{"formula": "Mo2 Ta1", "sg": "No. 139", "xc": "PET-MAD-S 1.6 (machine-learned potential)", "lowest optical-branch frequency at the BZ center (negative for an imaginary mode) [cm-1]": 142.4}
{"formula": "C2 Ta1", "sg": "No. 191", "case": "at the lattice parameters of TaB2", "xc": "PBEsol", "lowest optical-branch frequency at the BZ center (negative for an imaginary mode) [cm-1]": -713.0}
{"formula": "CsCl-type RuAl", "case": "+3% [110]/[001] shear strain", "xc": "PBEsol", "lowest optical-branch frequency at the BZ center (negative for an imaginary mode) [cm-1]": 301.3, "e-ph coupling constant": 0.373, "electron mean free path at room temperature [nm]": 8.652}
{"formula": "HfZrSi4N6", "sg": "P3m1", "xc": "PET-OMat-S (machine-learned potential)", "lowest optical-branch frequency at the BZ center (negative for an imaginary mode) [cm-1]": -157.1}
{"formula": "Al2 As2 In1 Sb1", "sg": "No. 119", "xc": "PBEsol", "lowest optical-branch frequency at the BZ center (negative for an imaginary mode) [cm-1]": 57.50}
{"formula": "Cu1 Rh1 Ti2", "sg": "No. 123", "xc": "PBEsol", "lowest optical-branch frequency at the BZ center (negative for an imaginary mode) [cm-1]": 98.24}
{"formula": "wurtzite BP", "case": "ε_biax = +2% in the (0001) plane", "xc": "PET-OMAD-S (machine-learned potential)", "lowest optical-branch frequency at the BZ center (negative for an imaginary mode) [cm-1]": 187.7, "direction-averaged lattice contribution to the thermal conductivity at room temperature [W/m·K]": 349.9, "κph(300 K) perpendicular to the c axis [W/m·K]": 363.4, "lattice thermal conductivity in the c direction at room temperature [W/m·K]": 323.1, "average lattice thermal conductivity of the isotopically pure crystal at room temperature [W/m·K]": 375.4, "measured": "unstrained BP (F-43m): thermal conductivity 490 W/(m K) (295 K, time-domain thermoreflectance), thermal conductivity 350 W/(m K) (300 K)"}
{"formula": "fluorite-type LaH2", "sg": "Fm-3m", "case": "+1.5% uniaxial strain along [001]", "xc": "r2SCAN", "lowest optical-branch frequency at the BZ center (negative for an imaginary mode) [cm-1]": 799.3}
{"formula": "C1 Hf1 Nb2", "sg": "No. 194", "xc": "r2SCAN", "lowest optical-branch frequency at the BZ center (negative for an imaginary mode) [cm-1]": -71.65}
{"formula": "AlB2-type ScB2", "case": "at p = 1.5 GPa", "xc": "PBEsol", "lowest optical-branch frequency at the BZ center (negative for an imaginary mode) [cm-1]": 430.8, "basal-plane resistivity due to electron-phonon scattering at room temperature [μΩ·cm]": 7.274, "300 K lattice-scattering resistivity along c [μΩ·cm]": 8.526, "e-ph coupling constant": 0.301, "electron mean free path at room temperature [nm]": 14.09, "measured": "ScB2 (P6/mmm) at ambient pressure: resistivity 55 μΩ cm (293 K, approximate, read from a figure)"}
{"formula": "rhombohedral NaN3", "case": "initial symmetry R3m", "xc": "PBEsol", "lowest optical-branch frequency at the BZ center (negative for an imaginary mode) [cm-1]": 123.8}
{"formula": "Ba1 Ca1 O6 Ti2", "sg": "No. 160", "xc": "rigid-ion Morse (force field)", "remark": "doubtful", "lowest optical-branch frequency at the BZ center (negative for an imaginary mode) [cm-1]": 45.17}
{"formula": "Co1 Mo2 Ni1", "sg": "No. 47", "xc": "PBEsol", "lowest optical-branch frequency at the BZ center (negative for an imaginary mode) [cm-1]": 125.6, "e-ph coupling constant": 0.314, "electron mean free path at room temperature [nm]": 8.599}
{"formula": "ordered Ta0.5Nb0.5Si2", "sg": "No. 123", "xc": "rev-vdW-DF2", "lowest optical-branch frequency at the BZ center (negative for an imaginary mode) [cm-1]": 151.5}
{"formula": "CuPt-ordered Ga2AsSb", "sg": "R3m", "xc": "PBE+D3", "lowest optical-branch frequency at the BZ center (negative for an imaginary mode) [cm-1]": 38.70}
{"formula": "C1 Hf1 O1 Ti1", "sg": "No. 123", "xc": "PBEsol", "lowest optical-branch frequency at the BZ center (negative for an imaginary mode) [cm-1]": 186.7, "basal-plane resistivity due to electron-phonon scattering at room temperature [μΩ·cm]": 17.43, "300 K lattice-scattering resistivity along c [μΩ·cm]": 24.23, "e-ph coupling constant": 0.672, "electron mean free path at room temperature [nm]": 4.629}